First-principles data

Compound & Space group & Functional & Remark & Result & expt. \\
\hline
amorphous SiNH (atomic ratio Si:N:H = 74:6:20, mass density 2.265 g cm⁻³) & - & r2SCAN+rVV10 & a learned potential made the glass & vibrational entropy (300 K) 2.02 k_B per atom; phonon zero-point energy 94.5 meV per atom & - \\
cubic Ca3 Co4 Ga4 & I-43m, #217 & r2SCAN & - & convex hull distance ΔE_hull 72 meV per atom; cohesive energy E_c 3.61 eV per atom; density of states at the Fermi energy 0.28 per eV per atom; bare linear specific-heat coefficient γ_b 7.4 mJ/(mol K²); mass per unit volume 5.25 g cm⁻³ & - \\
tetragonal Fe1 Mn2 V3 & P4/mmm, #123 & r2SCAN & - & convex hull distance ΔE_hull 9 meV per atom; cohesive energy E_c 4.37 eV per atom; density of states at the Fermi energy 0.52 per eV per atom; bare linear specific-heat coefficient γ_b 7.32 mJ/(mol K²); mass per unit volume 6.65 g cm⁻³ & - \\
monoclinic Ag1 Mg4 Pt1 & C2/m, #12 & r2SCAN & - & convex hull distance ΔE_hull 72 meV per atom; cohesive energy E_c 2.98 eV per atom; density of states at the Fermi energy 0.28 per eV per atom; bare linear specific-heat coefficient γ_b 4.02 mJ/(mol K²); mass per unit volume 6.06 g cm⁻³; DFT+SOC formation energy -0.397 eV per atom & - \\
amorphous La0.6Al0.21Hf0.19O1.59 & - & r2SCAN+rVV10 & a learned potential made the glass & vibrational entropy (300 K) 2.77 k_B per atom; phonon zero-point energy 60.6 meV per atom & - \\
orthorhombic Al4 S7 Sr1 & Pmn2_1, #31 & r2SCAN & - & lattice vibrational entropy at 50 K 35 J/(mol K); lattice vibrational entropy at 100 K 102 J/(mol K); lattice vibrational entropy at 200 K 223 J/(mol K); lattice vibrational entropy at 298 K 318 J/(mol K); lattice vibrational entropy at 600 K 509 J/(mol K); lattice vibrational entropy at 1000 K 658 J/(mol K) & - \\
orthorhombic Co1 Ni2 Sc3 & Cmmm, #65 & r2SCAN & - & convex hull distance ΔE_hull 2 meV per atom; cohesive energy E_c 4.77 eV per atom; density of states at the Fermi energy 0.50 per eV per atom; bare linear specific-heat coefficient γ_b 7.02 mJ/(mol K²); mass per unit volume 5.51 g cm⁻³ & - \\
orthorhombic Cr1 Ga1 & Cmcm, #63 & PBEsol+DMFT & - & γ 16.920 mJ/(mol K²) & - \\
orthorhombic Ga10 La3 Ni1 & Pmmm, #47 & r2SCAN & - & convex hull distance ΔE_hull 0.0 meV per atom; cohesive energy E_c 3.87 eV per atom; density of states at the Fermi energy 0.30 per eV per atom; bare linear specific-heat coefficient γ_b 9.9 mJ/(mol K²); mass per unit volume 6.83 g cm⁻³ & - \\
hexagonal Rh1 Sr1 Zn1 & P-6m2, #187 & PBEsol+DMFT & - & γ 2.475 mJ/(mol K²) & - \\
monoclinic Nb1 Pt1 Ta3 & P2_1/m, #11 & r2SCAN & - & convex hull distance ΔE_hull 76 meV per atom; cohesive energy E_c 7.52 eV per atom; density of states at the Fermi energy 0.63 per eV per atom; bare linear specific-heat coefficient γ_b 7.45 mJ/(mol K²); mass per unit volume 15.9 g cm⁻³; DFT+SOC formation energy -0.321 eV per atom & - \\
rhombohedral Be3 N2 & R-3c, #167 & r2SCAN, harmonic & - & r2SCAN ratio of the top to the bottom of the first phonon gap (1 if gapless) 1; DFT-r2SCAN zero point energy 108.4 meV per atom; DFT (r2SCAN) vibrational entropy at T = 298 K 39.5 J/(mol K) & Be3 N2 (Ia-3): standard entropy = 34.4 J/(mol K) (powder, 298.15 K, adiabatic calorimetry) \\